First-principles data

FeVMoO$_7$ (R3, rhombohedral) / PET-OMat, quasi-harmonic to first order (on a structure that the potential relaxed and DFT didn't) / average linear thermal expansion coefficient at 300 K (machine-learning potential) 7.3 ppm/°C / average linear CTE (300–1000 K, MLIP) 8.7 ppm/°C / Grüneisen γ (300 K, ML potential) 0.25 / lattice thermal expansion coefficient (1/a)(da/dT) at 300 K with an ML potential 13.9 ppm/°C / α$_b$ (300 K, MLIP) 13.9 ppm/°C / axial thermal expansivity (1/c)(dc/dT) at 300 K from an ML potential -5.9 ppm/°C
TbBiTe$_3$ (R3m, rhombohedral) / r2SCAN+rVV10 / static k value 31.1
Ti$_4$As$_3$ (I$\bar{4}$3d, cubic) / PBE / ρ 6.08 g cm⁻³ / formation energy ΔE$_{cp}$ relative to the most competing phases 20 meV/atom / cohesion energy 5.19 eV atom⁻¹ / D(E$_F$) 0.88 per eV per atom
Lu$_3$ScBi$_4$ (Pm$\bar{3}$m, cubic) / r2SCAN / formation enthalpy -0.89 eV atom⁻¹
LaScSe$_3$ (Pnma, orthorhombic), temperature: 300 / Boltzmann equation in PET-MAD, on a structure that the potential relaxed and DFT didn't / MLIP-BTE fraction of phonon thermal conductivity arising from intermode tunneling at 300 K 9 % / 4ph share of the total scattering rate of heat-carrying phonons at 300 K (phonon BTE with an ML potential) 9 % / κ-weighted median phonon MFP (MLIP, BTE, 300 K) 18.4 nm
KBr$_2$ (C2/m, monoclinic) / r2SCAN+rVV10 / formation enthalpy -1.30 eV atom⁻¹
BaTaN2 (P4/nmm) / r2SCAN / ρ 8.39 g cm⁻³ / cohesion energy 6.07 eV atom⁻¹ / D(E$_F$) 0.56 per eV per atom
Mg2PtCuIn2 (Fdd2) / PBE / formation enthalpy -0.33 eV atom⁻¹
Sm3Fe4ThO12 (Pm) / HSE06 / average volume per atom 11.7 Å³/atom
MnCuGe (R3m, rhombohedral), transition: Curie / PBE force theorem / force-theorem Weiss temperature 357 K
GaAl$_2$As$_3$ (I$\bar{4}$m2, tetragonal) / PBEsol / bulk modulus K 71 GPa
half-Heusler HfNiSn (F$\bar{4}$3m, cubic), under 8 GPa / PBEsol / lowest zone-center optical phonon frequency (negative if imaginary) 188.8 cm-1 / orientation-averaged phonon thermal conductivity at 300 K 24.11 W/m·K / directionally averaged lattice thermal conductivity at 300 K without isotope scattering 25.02 W/m·K; vs observed: HfNiSn (F-43m) at ambient pressure: thermal conductivity 12 W/(m K) (300 K)
shandite (Ni$_3$Pb$_2$S$_2$) / SevenNet-0 (machine-learned potential) / formation enthalpy -0.32 eV atom⁻¹
zincblende Si$_{0.5}$Ge$_{0.5}$ (F$\bar{4}$3m, cubic) / PBE / average volume per atom 22.1 Å³/atom
Hg$_3$Re$_2$O$_8$S$_2$ (I2$_1$3, cubic) / HSE06 / average volume per atom 21.5 Å³/atom
MgNbPt (F-43m) / PBE / net magnetization 0.00 μ_B/atom
Sr$_2$BN$_2$Cl (R$\bar{3}$m, rhombohedral) / PBE / net magnetization 0.00 μ_B/atom
ordered Na$_{0.5}$Li$_{0.5}$Pd (P$\bar{6}$m2, hexagonal), wavelength: 633, thickness: 10 / r2SCAN / chroma C* 7 / solar absorptance α$_s$ (flat surface) 38 % / daylight transmittance at a film thickness of 10 nm 47 % / width of the spectral range with hyperbolic behavior 0.75 eV / ΔR between polarizations at 633 nm 45 points
ordered Sc$_{0.5}$Al$_{0.5}$N (P3m1, trigonal), biaxial ε$_∥$ = +1.2%, (0001) plane / r2SCAN / calculated lowest direct band-gap energy E$_{dir}$ 3.761 eV
Tl$_2$Cu$_2$HfTe$_4$ (C2/m, monoclinic) / r2SCAN+rVV10 / ρ 8.29 g cm⁻³ / formation energy ΔE$_{cp}$ relative to the most competing phases 11 meV/atom / cohesion energy 3.77 eV atom⁻¹
LiCuS$_4$ (P2/m, monoclinic) / r2SCAN / average volume per atom 16.9 Å³/atom
Pt2Al3 (P-3m1), at 5 GPa / PBEsol / relative volume variation -2.794 %
TiMnCo3Ge (P3m1) / r2SCAN / ρ 8.07 g cm⁻³ / cohesion energy 4.71 eV atom⁻¹ / D(E$_F$) 0.25 per eV per atom
C15 ZrMo2 (Fd-3m), +2.4% biaxial strain in the (001) plane / PBEsol / ρλ along the c-axis 12.07 10⁻¹⁶ Ω m² / energy difference ΔE with respect to the unstrained lattice 15.05 meV/atom / mean in-plane stress (negative in compression) 5.373 GPa